First-principles data

* ScZrFeGe2 (scandium zirconium iron germanide) (space group C2/m, no. 12): MACE-MPA-0 (machine-learned potential) G_VRH 61.18 GPa, Young's modulus (Voigt–Reuss–Hill average) 156.8 GPa, isotropic Poisson ratio (VRH) 0.281, polycrystalline P-wave velocity 5.542 km/s, transverse sound velocity vt of the polycrystalline aggregate 3.057 km/s, ΘD (elastic) 393.6 K
* zinc-blende titanium carbide (space group F-43m, no. 216): DFT-PBEsol G_VRH 33.91 GPa, Young's modulus (Voigt–Reuss–Hill average) 95.50 GPa, E − E_rocksalt 774.3 meV per atom, isotropic Poisson ratio (VRH) 0.408, polycrystalline P-wave velocity 7.522 km/s; vs experiment: TiC (Fm-3m): shear modulus = 182 GPa (isotropic average of measured elastic constants), Young's modulus = 460 GPa (293 K), longitudinal speed of sound = 10.03 km/s (298 K); TiC (NaCl type, Fm-3m): Poisson's ratio = 0.191 (293 K)
* Au2InSnSb2 (gold indium tin antimonide) (space group R3m, no. 160): PET-OMat-S (machine-learned potential) G_VRH 3.79 GPa, Young's modulus (Voigt–Reuss–Hill average) 11.15 GPa, elastic modulus C11 71.20 GPa, elastic modulus C12 61.42 GPa, elastic modulus C13 63.58 GPa, elastic modulus C33 63.42 GPa
* Mg2Cd2STe3 (space group Cm): PET-OMAD-S+D3(BJ) (machine-learned potential) G_VRH 12.43 GPa, Young's modulus (Voigt–Reuss–Hill average) 34.13 GPa, isotropic Poisson ratio (VRH) 0.372, polycrystalline P-wave velocity 3.571 km/s, transverse sound velocity vt of the polycrystalline aggregate 1.609 km/s, ΘD (elastic) 174.4 K
* Li-V-Os-Sn compound LiVOsSn (space group F-43m, no. 216): PET-MAD-S 1.6 (machine-learned potential) G_VRH 30.96 GPa, Young's modulus (Voigt–Reuss–Hill average) 87.34 GPa, elastic modulus C11 201.6 GPa, elastic modulus C12 142.8 GPa, elastic modulus C44 32.06 GPa, isotropic Poisson ratio (VRH) 0.410
* Li2GaAlO4 (lithium gallium aluminum oxide) (space group I-4, no. 82): DFT-PBEsol G_VRH 49.10 GPa, Young's modulus (Voigt–Reuss–Hill average) 126.0 GPa, elastic modulus C11 126.2 GPa, elastic modulus C12 67.65 GPa, elastic modulus C13 88.01 GPa
* Co-Cu compound CoCu6 (space group R-3, no. 148): PET-OMat-S (machine-learned potential) G_VRH 56.77 GPa, Young's modulus (Voigt–Reuss–Hill average) 151.2 GPa, elastic modulus C11 245.1 GPa, elastic modulus C12 111.6 GPa, elastic modulus C13 93.40 GPa, elastic modulus C33 261.8 GPa
* RbRaF6 (space group P-3): PET-MAD-S 1.6 (machine-learned potential) G_VRH 18.44 GPa, Young's modulus (Voigt–Reuss–Hill average) 46.94 GPa, maximum phonon frequency at Γ (simulation cell) 545.8 cm-1, energy per atom referenced to the Pm-3 atomic arrangement -97.06 meV per atom, isotropic Poisson ratio (VRH) 0.273, polycrystalline P-wave velocity 3.289 km/s
* Ce-Ru-Fe compound CeRuFe (space group Imma, no. 74): PET-OMat-S (machine-learned potential) G_VRH 20.26 GPa, Young's modulus (Voigt–Reuss–Hill average) 57.29 GPa, isotropic Poisson ratio (VRH) 0.414, polycrystalline P-wave velocity 3.776 km/s, transverse sound velocity vt of the polycrystalline aggregate 1.448 km/s, ΘD (elastic) 190.1 K
* Hf2AlC (hafnium aluminum carbide) (space group R-3m, no. 166): PET-OMAD-S (machine-learned potential) G_VRH 81.55 GPa, Young's modulus (Voigt–Reuss–Hill average) 200.4 GPa, elastic modulus C11 258.7 GPa, elastic modulus C12 62.35 GPa, elastic modulus C13 59.21 GPa, elastic modulus C33 231.2 GPa
* CdMg4S2Se3 (space group I-4m2, no. 119): PET-OMat-S (machine-learned potential) G_VRH 16.84 GPa, Young's modulus (Voigt–Reuss–Hill average) 45.25 GPa, elastic modulus C11 75.96 GPa, elastic modulus C12 28.55 GPa, elastic modulus C13 41.46 GPa, elastic modulus C33 58.59 GPa
* Pd-Ni-In compound Pd9NiIn2 (space group P4/mmm, no. 123): PET-OMat-S (machine-learned potential) G_VRH 39.16 GPa, Young's modulus (Voigt–Reuss–Hill average) 107.9 GPa, elastic modulus C11 172.8 GPa, elastic modulus C12 131.7 GPa, elastic modulus C13 137.1 GPa, elastic modulus C33 171.5 GPa
* Ag2ZnGeSe2Te2 (space group P1, no. 1): PET-MAD-S 1.6 (machine-learned potential) G_VRH 10.15 GPa, Young's modulus (Voigt–Reuss–Hill average) 28.26 GPa, isotropic Poisson ratio (VRH) 0.392, polycrystalline P-wave velocity 3.171 km/s, transverse sound velocity vt of the polycrystalline aggregate 1.339 km/s, ΘD (elastic) 148.3 K
* ordered Sr1.5Ca0.5Bi3 (space group C2, no. 5): MACE-MPA-0 (machine-learned potential) G_VRH 14.89 GPa, Young's modulus (Voigt–Reuss–Hill average) 39.25 GPa, maximum phonon frequency at Γ (simulation cell) 128.8 cm-1, energy of mixing ΔE_mix (reference states: Ca2Bi3 and Sr2Bi3, both in space group Immm) 2.308 meV per atom, isotropic Poisson ratio (VRH) 0.318, polycrystalline P-wave velocity 2.789 km/s
* SrCa3Co2Ag2N2 (space group Fmmm, no. 69): DFT-r2SCAN G_VRH 42.54 GPa, Young's modulus (Voigt–Reuss–Hill average) 108.0 GPa, isotropic Poisson ratio (VRH) 0.269, polycrystalline P-wave velocity 5.161 km/s, transverse sound velocity vt of the polycrystalline aggregate 2.901 km/s, ΘD (elastic) 362.0 K
* In3GaP3Sb (space group Pmm2, no. 25): MACE-MPA-0 (machine-learned potential) G_VRH 24.34 GPa, Young's modulus (Voigt–Reuss–Hill average) 63.90 GPa, isotropic Poisson ratio (VRH) 0.312, hardness (Vickers, empirical estimate) 3.676 GPa, polycrystalline P-wave velocity 4.309 km/s, transverse sound velocity vt of the polycrystalline aggregate 2.251 km/s